Computed values

Crystal & Space group & System & Method & Remark & Result & observed \\
\hline
Bi₄O₁₁Ta₂(1 0 1) surface & P-1 & terminated by 2 O (out of BiO₂), with Bi (out of BiO₂) and Bi beneath, from the bulk band edges & r2SCAN meta-GGA & - & VBM depth below vacuum 5.8 eV & - \\
CaGeO₄Zn & Cmcm & - & r2SCAN meta-GGA & - & square root of the a-axis mean-square displacement of Ge at 298 K 0.072 Å; Ge rms displacement from equilibrium along b, ⟨u_b²⟩^(1/2), at 298 K 0.069 Å; rms vibrational amplitude of germanium in the c direction at 298 K 0.076 Å; square root of the a-axis mean-square displacement of O at 298 K 0.097 Å; O rms displacement from equilibrium along b, ⟨u_b²⟩^(1/2), at 298 K 0.084 Å; rms vibrational amplitude of oxygen in the c direction at 298 K 0.087 Å & - \\
CuFSe & C2/m & - & r2SCAN+rVV10 & - & elastic modulus c11 63.5 GPa; elastic modulus c12 27.4 GPa; elastic modulus c13 31.9 GPa; elastic modulus c22 97.6 GPa; elastic modulus c23 24.4 GPa; elastic modulus c33 42.8 GPa & - \\
columbite MgNb₂O₆ & - & - & evGW0 from r2SCAN & - & minimum vertical QP gap in eigenvalue-only self-consistent GW with fixed W (evGW0) 5.86 eV & optical gap = 4.2 eV (single crystal, 15 K, optical absorption edge) \\
C₃Hf₃N₂Ta₂ & I4/mmm & - & GGA-PBEsol & - & elastic constant C33 616.2 GPa; elastic constant C44 162.5 GPa; Hill-averaged Poisson ratio 0.227; longitudinal sound velocity v_l (polycrystalline) 6.307 km/s; shear sound speed (polycrystalline) 3.747 km/s; θ_D^el 549.1 K & - \\
glassy Ta₂O₅-Al₂O₃-La₂O₃ (24 mol% Al₂O₃ and 13 mol% La₂O₃, balance Ta₂O₅) & - & - & r2SCAN+rVV10 & a learned potential made the glass & ε_∞ 3.81; static dielectric constant ε_0 17.1 & - \\
HfTe₆Ti & Pm & - & rVV10 & - & bulk modulus B 35 GPa & - \\
MgGeAs2 & I-42d & - & ensemble Monte Carlo (on r2SCAN's valleys corrected by HSE06) & - & electric field to reach 90% of the maximum electron drift velocity 5.3 kV/cm; ensemble-averaged electron energy at a field strength of 100 kV/cm 0.371 eV; electron ⟨v⟩ over the first 50 nm travelled at F = 100 kV/cm 1.33 10⁷ cm/s & - \\
PSe₃Sn₄(1 0 0) surface & I4/mmm & thickness t = 5.8 Å & PET-MAD-S 1.6 (machine-learned potential) & - & surface energy γ 0.2 J m-2 & - \\
PtSn₃Sr & I4mm & - & r2SCAN meta-GGA & - & mean Bader effective charge Q_B of Sr 1.43 e; mean Bader effective charge Q_B of Pt -1.38 e; mean Bader effective charge Q_B of Sn -0.02 e & - \\
LuN₂OTa & Ima2 & - & GGA-PBEsol & - & calculated direct gap E_g,dir 1.433 eV & - \\
AgAl₂GaSc₄(11-20) surface & R-3m & AgAl2GaSc4-terminated, with AgAl2GaSc4 beneath & r2SCAN meta-GGA & - & out-of-plane displacement of outer scandium atoms (positive away from the slab centre) 0.01 Å; out-of-plane displacement of outer gallium atoms (positive away from the slab centre) -0.26 Å; out-of-plane displacement of outer aluminum atoms (positive away from the slab centre) 0.28 Å; out-of-plane displacement of outer silver atoms (positive away from the slab centre) -0.13 Å & - \\
Ca₂CuO₃ScSe & P4/nmm & - & r2SCAN meta-GGA & - & calculated lowest direct bandgap 1.88 eV & - \\
InNbO₄ & C2/m & substitutional F impurity at the O site (F(O)), 4i site at (0.13, 0, 0.99) & r2SCAN with HSE06 band edges & further charges may be stable & E_ZPL (hole capture, initial charge 0) 3.99 eV; Franck–Condon shift for hole capture at charge 0 0.64 eV; mean energy of the phonons coupled to hole capture by a centre of charge 0 85 meV; Huang–Rhys factor (lower bound) for hole capture in the 0 charge state 7.6; luminescence band maximum for radiative capture of a hole by the defect with charge 0 3.34 eV & - \\
WSeTe/SnSe₂ bilayer & - & - & HSE06 with r2SCAN's spin-orbit shift & unreliable, as it has next to no gap & calculated band gap of the bottom layer 1.452 eV; calculated band gap of the top layer 1.493 eV & - \\
Y2C electride & R-3m & - & r2SCAN+rVV10 & - & barrier height for layer gliding 9.00 meV/Å^2; interlayer slip barrier (harder-to-shear interface if there are two) 9.00 meV/Å^2 & - \\